Computed values

r2SCAN+rVV10 gives NpTlK2Br6 in P2_1/c a net magnetic moment μ of 0.40 Bohr magnetons per atom.

r²SCAN gives the (10-1) surface of CoZr2P in P2_1/m (terminated by 2 Zr over CoP) a mean tensile surface stress (τ_11 + τ_22)/2 of 1.8 N/m.

DD-RSH-CAM gives the selenium vacancy in Bi4Se3S3 in Pmc2_1 (site 2a at 0 0.05 0.71) (remark: further charges may be stable) a trap level E_t − E_v (2+/0) of 1.39 eV and a trap depth E_c − E_t (2+/0) of 0.22 eV.

r2SCAN+D3(BJ)-ATM predicts that Ru substituting for Cu in L12 PdCu3 in Pm-3m (1 in 24) (remark: doubtful) has a net μ_spin per cell of 2.622 μ_B.

r2SCAN+rVV10 predicts that ZrTe2Br5 in C2/m has a modulus of rigidity of 7 GPa and a Young's modulus of 18 GPa.

r2SCAN+rVV10 with HSE06 band edges gives the Mg2PN3(100) [Cmc2_1]/AgAlTe2(110) [I-42d] heterointerface a valence band offset ΔE_v (positive if lower in the substrate) of -0.690 eV and a conduction band offset ΔE_c (positive if lower in the substrate) of 2.50 eV.

r²SCAN predicts that the dilute limit of P doping in Ru2Si in Pnma (remark: it replaces Si) has an enthalpy of solution at saturation of 0.05 eV and a ΔV of -0.6 Å³ per solute atom.

r²SCAN gives Sc2InGa2N5 in P-1 (P-1 order with 44% unlike pairs) (remark: doubtful: it includes the strain energy of another functional's geometry) a total-energy difference E − E(ordered C2/m) of -1.438 meV per atom.

r²SCAN predicts that Ra3CaSn2O6 in P-3m1 has an electron density-of-states effective mass of 1.1 m_0, an effective conduction band density of states (300 K) of 2.9e+19 cm⁻³, a spacing of the two lowest CBs of 2.01 eV, a m_h of 0.97 m_0, an effective hole mass for density of states calculations of 1.1 m_0 and an effective valence band density of states (300 K) of 2.8e+19 cm⁻³.

r²SCAN gives RbBe2(BO3)F2 in R32 a wavenumber of the most intense Raman band of 347 cm-1, a percentage contribution of the strongest mode to the total integrated Raman intensity of 29, a scattering efficiency of the strongest Raman-active phonon of 5.7 ×10⁻⁹ per cm per sr, a total Raman scattering efficiency S of 19 ×10⁻⁹ per cm per sr and an average electronic dielectric constant of 2.16.

optB86b-vdW predicts that full-Heusler InHfPd2 has a formation enthalpy of -0.70 eV atom⁻¹.

r2SCAN+rVV10 predicts that Cu(100) [Fm-3m]/Zr3Si(100) [P4_2/n] has a work of interfacial separation of 3.26 J m-2, a shortest interatomic distance across the interface of 2.33 Å and a contact potential of 1.22 eV.

r²SCAN gives Be2Ge2As3P in C2 (remark: signs depend on the cell's orientation) a piezoelectric coefficient d34 of -1.4 pC/N and a piezoelectric coefficient d36 of -1.1 pC/N.

r²SCAN gives AgCa8N4 in I4/m a compression modulus of 50 GPa.

r²SCAN gives Zn2SeS in R3m (at 600 K) a phonon frequency below which 50% of the heat is carried of 43 cm-1 and a phonon frequency below which 90% of the heat is carried of 92 cm-1.

r2SCAN+rVV10 predicts that CdAgRb2Cl5 in Cmc2_1 has a nearest-neighbour Ag–Cl distance of 2.45 Å, a nearest-neighbour Cd–Cl distance of 2.57 Å and a nearest-neighbour Rb–Cl distance of 3.15 Å.

r²SCAN predicts that ZnYbF4 in P2_1/c has a net magnetic moment μ of 0.00 Bohr magnetons per atom.

r2SCAN+rVV10 gives the (11-20) surface of Mg2Cd2S3Te in R3m (6.3 Å film) a surface IP of 5.91 eV.

r²SCAN gives a lead-for-aluminum substitution in Al2Cu2PtIrTi2 in P-4m2 (1 in 8) a substitutional energy of 2.24 eV.

r²SCAN gives ScAgP2O7 in P2_1/c a P a-axis RMS displacement at 298 K of 0.074 Å, a r.m.s. amplitude of vibration of phosphorus parallel to the b axis at 298 K of 0.079 Å, a 298 K rms displacement ⟨u_c²⟩^(1/2) of phosphorus atoms of 0.076 Å, an O a-axis RMS displacement at 298 K of 0.106 Å, a r.m.s. amplitude of vibration of oxygen parallel to the b axis at 298 K of 0.101 Å and a 298 K rms displacement ⟨u_c²⟩^(1/2) of oxygen atoms of 0.106 Å.

RPA+ on HSE06's orbitals gives diffusion of interstitial hafnium in InP (+2 charge state) a 3D migration barrier of 1.30 eV.

r²SCAN gives TiSr2O3F2 in P4/nmm an avg. Bader vol. (Sr) of 16.4 Å^3, an avg. Bader vol. (Ti) of 7.4 Å^3, an avg. Bader vol. (O) of 14.5 Å^3 and an avg. Bader vol. (F) of 14.1 Å^3.

r²SCAN predicts that xenotime YPO4 in I4_1/amd has a volume of 12.0 A^3/atom. As measured, it has a volume of 11.87 Å³/atom (diffraction).

r²SCAN predicts that BaAl3Si in I4mm has a ρ × λ (worst axis) of 40.6 ×10⁻¹⁶ Ω m².

HSE06 predicts that the (10-11) surface of Ir2SrP2 in P3_221 (terminated by SrIr over P, from the bulk band edges) has a surface IP of 3.41 eV.

r²SCAN gives RhSbS in P213 a theoretical minimum direct band gap of 1.408 eV.

r²SCAN predicts that RhRbSeS in R3m has an E above hull of 7 meV per atom, a crystal binding energy relative to isolated atoms of 3.78 eV atom⁻¹ and a calculated density of 5.50 g cm⁻³.

r2SCAN+rVV10 gives amorphous SnO2–MgO–SiO2 (59 mol% SnO2, 21 mol% MgO, 20 mol% SiO2) (remark: a learned potential made the glass) a ⟨Z*⟩ of Mg of 2.17 e, a ⟨Z*⟩ of O of -1.93 e, a ⟨Z*⟩ of Si of 3.31 e and a ⟨Z*⟩ of Sn of 3.97 e.

PBEsol+DMFT predicts that NiLaBaPO6 in Cm has a highest long-lived on-site d-electron moment in the paramagnetic (PM) phase of 1.873 μ_B and a max. d-shell μ_inst of 1.909 μ_B.

HSE06 gives Re on Hf's site in amorphous HfO2 (mean over sites) (remark: this method missed its lab check; a learned potential made the glass) a vertical trap level above the valence band edge for q = 0 → -1 of 4.97 eV, a vertical (Franck–Condon) 0 → -1 transition level below the CBM of 0.65 eV, a vertical trap level above the valence band edge for q = -1 → 0 of 2.28 eV and a vertical (Franck–Condon) -1 → 0 transition level below the CBM of 3.33 eV.

r²SCAN gives Y2CuZnAs2O2 in P-4m2 (at 300 K) (remark: metallic, and in good metals electrons carry most of the heat; the lattice part leaves out scattering by electrons, so may be too high) a lattice heat conductivity of 4.2 W/m-K, a lattice thermal conductivity κ_l in the absence of isotopic disorder of 4.2 W/m-K, a lattice thermal conductivity including grain-boundary scattering (100 nm grains) of 3.3 W/m-K, a phonon thermal diffusivity of 1.9 mm²/s, a volumetric specific heat at constant volume of 2.19 MJ/(m³ K) and an anharmonic phonon linewidth as a percentage of phonon frequency (weighted by heat capacity) of 3.3.

r²SCAN predicts that Ni4Ga3Ge in Im-3m has a net magnetic moment μ of 0.00 Bohr magnetons per atom.